monoclinic Ag₂Te₄IBr (C2) by r2SCAN+rVV10 => computed band gap 1.01 eV
hexagonal CaScGeH (P6̄m2) by HSE06 => computed band gap 0.00 eV
ThB2C (R-3m) by r2SCAN+rVV10 => computed band gap 0.00 eV
tetragonal RbAuF₄ (I4/mcm) by DD-r2SCANH with spin-orbit coupling => computed band gap 7.98 eV
NdInO3 (Pnma) by r²SCAN (remark: 4f levels left out) => computed band gap 3.40 eV [experiment: optical gap = 4.13 eV (powder, diffuse reflectance)]
tetragonal Ba₃GeO₅ (I4/mcm) by GW (G0W0 from r2SCAN) => computed band gap 5.20 eV
ordered In₀.₅Ga₀.₅S, 2D form by HSE03 => computed band gap 3.01 eV
MgTiRuSn (F-43m) by HSE06 => computed band gap 1.34 eV
tetragonal KMo₂O₆ (P4/mmm) by r2SCAN+U => computed band gap 0.00 eV
MnNiP (P-62m) by r²SCAN => computed band gap 0.00 eV
orthorhombic CO₂ (Cmce) by r2SCAN+rVV10 => computed band gap 7.23 eV
cubic KI (Fm3̄m), at 2 GPa by GW (G0W0 from PBE) => computed band gap 6.29 eV [experiment: KI (B1 (NaCl-type), Fm-3m) at ambient pressure: band gap = 6.2 eV]
cubic CsK₂Sb, at 3 GPa by HSE06 => computed band gap 1.96 eV [experiment: CsK2Sb (cubic, AlCu2Mn type, Fm-3m): band gap = 1.0 eV (p-type)]
vacancy-ordered double perovskite Cs₂ZrI₆ by DD-r2SCANH with spin-orbit coupling => computed band gap 3.27 eV
tetragonal RbInTe₂ (I4/mcm) by PBE0@PBE => computed band gap 2.45 eV
cubic Hf₆Ni₈Be₁₅ (Fm3̄m) by r²SCAN => computed band gap 0.00 eV